| crystal | symmetry | case | method | remark | volume [Å3/atom] | lab value |
|---|---|---|---|---|---|---|
| BaGa2Se2Te2 | Cccm | - | PBEsol | - | 31.4 | - |
| C5H7NO | P21/c, no. 14 | - | r2SCAN+rVV10 | - | 8.4 | volume = 8.76 Å³/atom (103 K, diffraction) |
| cesium potassium magnesium fluoride (Cs2KMg2F7) | I4/mmm, no. 139 | - | r2SCAN | - | 15.9 | - |
| MgCd4S2Se3 | Imm2, no. 44 | - | PET-OMat-S (machine-learned potential) | - | 27.7 | - |
| intermetallic Pt4Au | C2/m, no. 12 | - | HISS | - | 15.4 | - |
| intermetallic Gd2FeCo2 | Immm, no. 71 | - | r2SCAN | - | 18.4 | - |
| BiSbGeO5 | Cm, no. 8 | - | MACE-MPA-0+D3(BJ) (machine-learned potential) | - | 14.6 | - |
| Mg4NiIr | P4/mmm | - | r2SCAN | - | 16.6 | - |
| intermetallic Mo4Zn5 | I4/mmm, no. 139 | - | r2SCAN | - | 14.6 | - |
| copper magnesium manganese oxide (CuMg14MnO16) | P4/mmm, no. 123 | - | r2SCAN+U | - | 9.4 | - |
| iridium monoboride (IrB) | Cmcm, no. 63 | - | PBEsol | - | 11.1 | - |
| Mn2AlIn3 | Fmmm | - | r2SCAN | - | 21.2 | - |
| iseite (Mn2Mo3O8) | - | - | PBE+U | it relaxed far from the starting structure | 12.9 | volume = 11.48 Å³/atom (293 K, diffraction) |
| intermetallic Cu5Sn | F-43m, no. 216 | - | LDA | - | 12.7 | - |
| La2RhCuAu | P21/m | - | r2SCAN | - | 23.2 | - |
| Fe2P-type Pt2Ge | P-62m | - | vdW-DF2 | - | 18.0 | - |
| intermetallic Sr2Ag4AuGa3 | P-4m2, no. 115 | - | r2SCAN | - | 22.2 | - |
| intermetallic Nb15Co | Cmmm, no. 65 | - | GFN1-xTB (tight binding) | - | 18.4 | - |
| Tl2VBrCl5 | Imm2 | - | r2SCAN+U+rVV10 | - | 25.8 | - |
| In3GaNP2As | Pm, no. 6 | - | r2SCAN | - | 22.0 | - |
| intermetallic ZnNbCu4 | F-43m, no. 216 | - | HSE06 | - | 13.3 | - |
| TiMoSi | P4/nmm | - | optB88-vdW | - | 15.7 | - |
| Cs4AuICl2 | I4/mmm, no. 139 | - | r2SCAN+rVV10 | - | 46.8 | - |
| Ba3GdIrO6 | R-3c | - | r2SCAN | - | 16.3 | - |
| Rb2TlCdF6 | I4/m | - | r2SCAN | - | 18.4 | - |
| Ga4TeSeS2 | P3m1, no. 156 | superlattice, 3/3 stacking | HSE06+D3 | - | 24.9 | - |
| rubidium thulium indium iodide (Rb2TmInI6) | R-3, no. 148 | - | r2SCAN+rVV10 | - | 45.3 | - |
| intermetallic Ca2Sc3Bi4 | P21/c, no. 14 | - | r2SCAN+rVV10 | - | 27.4 | - |
| barium manganese aluminum telluride (Ba2MnAlTe5) | Cmc21, no. 36 | - | r2SCAN+rVV10 | - | 34.1 | - |
| intermetallic Mn2Mg5Ga | Pbam, no. 55 | - | PBEsol | - | 17.8 | - |
| Li2AlGaSe4 | I-4 | - | PBEsol | - | 22.9 | - |
| MgAg2SiS4 | Pmn21 | - | PBEsol | - | 21.0 | - |